Calculated properties

DFT-PBEsol run on PdNi4In in P-6m2 finished: lattice parameter along the a axis = 4.195 Å, c-axis length = 5.024 Å, crystallographic density Dx = 9.890 g/cm³, average nearest-neighbor distance ⟨dNN⟩ = 2.423 Å
DFT-HSE06 run on Sr2InRh3O8 in R3m finished: lattice parameter along the a axis = 6.273 Å, c-axis length = 17.31 Å, crystallographic density Dx = 6.138 g/cm³, average nearest-neighbor distance ⟨dNN⟩ = 2.101 Å, average bond length from Sr to its 4 closest atoms = 2.439 Å
rVV10 run on VPt3Te8 in P-3m1 finished: lattice parameter along the a axis = 4.080 Å, c-axis length = 22.37 Å
r2SCAN+D3(BJ) run on LuSBr in Pmmn finished: lattice parameter along the a axis = 3.930 Å, unit cell dimension b = 5.257 Å, c-axis length = 8.039 Å
DFT-HSE06 run on AlGe2Sb in I-42d, biaxial ε∥ = -0.8%, (001) plane finished: lattice parameter along the a axis = 5.898 Å, c-axis length = 12.05 Å, crystallographic density Dx = 4.657 g/cm³, average nearest-neighbor distance ⟨dNN⟩ = 2.535 Å, shortest Ge nearest-neighbour distance = 2.494 Å, longest Ge bond length in the first coordination shell = 2.657 Å
LAK run on V5Ge3 in I4/mcm finished: lattice parameter along the a axis = 9.779 Å, c-axis length = 4.908 Å; vs measured: a = 9.55, c = 4.83 Å (W5Si3 type)
DFT-PBEsol run on HfZr3CN3 in Pmm2 finished: lattice parameter along the a axis = 3.231 Å, unit cell dimension b = 4.561 Å, c-axis length = 6.474 Å, crystallographic density Dx = 8.809 g/cm³, average nearest-neighbor distance ⟨dNN⟩ = 2.270 Å
HSE06+D3 run on C4H4O2 in P-1, P = 1 GPa finished: lattice parameter along the a axis = 4.847 Å, unit cell dimension b = 6.679 Å, c-axis length = 6.875 Å, crystallographic density Dx = 1.479 g/cm³, average nearest-neighbor distance ⟨dNN⟩ = 1.127 Å, shortest O nearest-neighbour distance = 1.015 Å; vs measured: C4H4O2 (P-1): a = 5.016, b = 6.926, c = 7.084 Å (single crystal, 118 K, single-crystal X-ray diffraction, on the paper's own axes)
DFT-r2SCAN run on RaSnF6 in R-3 finished: lattice parameter along the a axis = 7.539 Å, c-axis length = 7.532 Å, crystallographic density Dx = 6.165 g/cm³, average nearest-neighbor distance ⟨dNN⟩ = 2.087 Å, shortest Ra nearest-neighbour distance = 2.864 Å, longest Ra bond length in the first coordination shell = 2.991 Å
DFT-HSE06 run on chalcopyrite copper gallium sulfide, uniaxial [110] strain of -2% finished: lattice parameter along the a axis = 5.310 Å, c-axis length = 10.66 Å, crystallographic density Dx = 4.363 g/cm³, average nearest-neighbor distance ⟨dNN⟩ = 2.292 Å, shortest Ga nearest-neighbour distance = 2.286 Å, longest Ga bond length in the first coordination shell = 2.292 Å; vs measured: unstrained CuGaS2 (chalcopyrite, I-42d): a = 5.35 Å (300 K), density 4.35 g/cm³
DFT-HSE06 run on K2NaFeO3 in Cmme, Br substituting for O (next to 1 Fe), 1 in 12 finished: lattice parameter along the a axis = 6.249 Å, unit cell dimension b = 11.26 Å, c-axis length = 7.008 Å, d_avg (doped site to nearest atom) = 2.724 Å, volumetric strain based on volume per atom = 7.555 %
r2SCAN+D3(BJ) run on 3R-tungsten disulfide in R3m, P = 0.5 GPa finished: lattice parameter along the a axis = 3.167 Å, c-axis length = 18.40 Å, crystallographic density Dx = 7.729 g/cm³, average nearest-neighbor distance ⟨dNN⟩ = 2.403 Å, shortest S nearest-neighbour distance = 2.403 Å, longest S bond length in the first coordination shell = 2.404 Å; vs measured: WS2 (3R, R3m) at ambient pressure: a = 3.16, c = 18.45 Å, density 7.73 g/cm³
SCAN run on EuGe2-type strontium digermanide finished: lattice parameter along the a axis = 4.113 Å, c-axis length = 5.128 Å; vs measured: a = 4.104, c = 5.165 Å (experimental value quoted from Evers et al.)
DFT-r2SCAN run on ScIn2SiS2 in C2/c, P = 1 GPa finished: lattice parameter along the a axis = 6.689 Å, unit cell dimension b = 12.79 Å, c-axis length = 6.503 Å, crystallographic density Dx = 4.688 g/cm³, average nearest-neighbor distance ⟨dNN⟩ = 2.650 Å, shortest In nearest-neighbour distance = 2.709 Å
DFT-r2SCAN run on MgCd6Se6Te in R3m finished: lattice parameter along the a axis = 4.369 Å, c-axis length = 74.80 Å, crystallographic density Dx = 5.239 g/cm³, average nearest-neighbor distance ⟨dNN⟩ = 2.649 Å
DFT-HSE06 run on FeB-type hafnium monosilicide finished: lattice parameter along the a axis = 6.883 Å, unit cell dimension b = 3.776 Å, c-axis length = 5.229 Å; vs measured: a = 6.889, b = 3.772, c = 5.223 Å (diffraction, on the paper's own axes)
DFT-r2SCAN run on Co2CuSi2 in P4/mbm finished: lattice parameter along the a axis = 6.551 Å, c-axis length = 2.568 Å, crystallographic density Dx = 7.160 g/cm³, average nearest-neighbor distance ⟨dNN⟩ = 2.336 Å
revPBE+D3 run on A15 Mo3Al finished: lattice parameter along the a axis = 4.888 Å; vs measured: a = 4.95 Å (A15)
DFT-HSE06 run on Pt8SeS7 in P1 finished: lattice parameter along the a axis = 6.447 Å, unit cell dimension b = 6.483 Å, c-axis length = 6.635 Å, crystallographic density Dx = 11.16 g/cm³, average nearest-neighbor distance ⟨dNN⟩ = 2.322 Å, shortest S nearest-neighbour distance = 2.298 Å
DFT-r2SCAN run on YCu3Al2 in P6/mmm finished: lattice parameter along the a axis = 5.251 Å, c-axis length = 3.945 Å
HSEsol run on PbFe12O19 in P63/mmc finished: lattice parameter along the a axis = 5.836 Å, c-axis length = 22.809 Å; vs measured: a = 5.877, c = 23.02 Å (magnetoplumbite (M-type), 298 K)
DFT-r2SCAN run on Cd3Hg2S4Te in Imm2, biaxial ε∥ = -1.5%, (100) plane finished: lattice parameter along the a axis = 4.224 Å, unit cell dimension b = 4.357 Å, c-axis length = 29.32 Å, crystallographic density Dx = 6.119 g/cm³, average nearest-neighbor distance ⟨dNN⟩ = 2.576 Å, shortest Hg nearest-neighbour distance = 2.565 Å
DFT-r2SCAN run on Pt5Ag3 in Cm, Fe substituting for Pt (site 1 of 3), 1 in 20 finished: lattice parameter along the a axis = 5.671 Å, unit cell dimension b = 16.05 Å, c-axis length = 2.780 Å, ⟨d⟩ from the doped site to its 12 NNs = 2.800 Å, volumetric strain based on volume per atom = -0.372 %
DFT-HSE06 run on BiAlO3 in P4mm, at 10 GPa finished: lattice parameter along the a axis = 3.684 Å, c-axis length = 3.824 Å, crystallographic density Dx = 9.086 g/cm³, average nearest-neighbor distance ⟨dNN⟩ = 1.937 Å, shortest Al nearest-neighbour distance = 1.815 Å, longest Al bond length in the first coordination shell = 1.852 Å; vs measured: BiAlO3 (perovskite, R3c) at ambient pressure: density 8.201 g/cm³ (from unit-cell volume)
DFT-r2SCAN run on Ti5CuAl4 in P4/mmm finished: lattice parameter along the a axis = 2.809 Å, c-axis length = 19.82 Å
DFT-PBEsol run on 1T-Li2NiO2, parallel spin alignment finished: lattice parameter along the a axis = 3.104 Å, c-axis length = 4.932 Å, crystallographic density Dx = 4.220 g/cm³, average nearest-neighbor distance ⟨dNN⟩ = 1.935 Å; vs measured: Li2NiO2 (P-3m1): a = 3.095, c = 5.07 Å (powder neutron diffraction)
DFT-r2SCAN run on manganese distannide (MnSn2) in I4/mcm, biaxial ε∥ = +2.4%, (110) plane finished: lattice parameter along the a axis = 6.783 Å, c-axis length = 5.790 Å, crystallographic density Dx = 7.294 g/cm³, average nearest-neighbor distance ⟨dNN⟩ = 2.907 Å, shortest Sn nearest-neighbour distance = 2.886 Å, longest Sn bond length in the first coordination shell = 3.661 Å; vs measured: unstrained MnSn2 (CuAl2 type, I4/mcm): a = 6.66, c = 5.44 Å (X-ray diffraction)
DFT-r2SCAN run on CuAl2-type dichromium boride, biaxial ε∥ = +1%, (001) plane finished: lattice parameter along the a axis = 5.160 Å, c-axis length = 4.213 Å, crystallographic density Dx = 6.800 g/cm³, average nearest-neighbor distance ⟨dNN⟩ = 2.164 Å, shortest B nearest-neighbour distance = 2.106 Å, longest B bond length in the first coordination shell = 2.193 Å; vs measured: unstrained Cr2B (CuAl2 type, I4/mcm): a = 5.18, c = 4.32 Å; unstrained Cr2B (tetragonal, I4/mcm): density 6.53 g/cm³
vdW-DF3-opt2 run on matlockite-type strontium fluorochloride in P4/nmm finished: lattice parameter along the a axis = 4.100 Å, c-axis length = 6.940 Å; vs measured: a = 4.126, c = 6.958 Å
DFT-HSE06 run on Si3GeC2 in Cmc21, uniaxial [100] strain of +1% finished: lattice parameter along the a axis = 10.12 Å, unit cell dimension b = 5.750 Å, c-axis length = 5.444 Å, crystallographic density Dx = 3.795 g/cm³, average nearest-neighbor distance ⟨dNN⟩ = 1.988 Å, shortest C nearest-neighbour distance = 1.915 Å
HSE06+D3 run on Mn15Si26 in I-42d finished: lattice parameter along the a axis = 5.424 Å, c-axis length = 64.554 Å; vs measured: a = 5.531 Å (298 K)
DFT-PBEsol run on TiAl3-type Pd3In in I4/mmm, lutetium replacing palladium (site 1 of 2), on 1 of 24 sublattice sites finished: lattice parameter along the a axis = 4.106 Å, c-axis length = 7.543 Å, ⟨d⟩ from the doped site to its 12 NNs = 2.860 Å, volumetric strain based on volume per atom = 1.594 %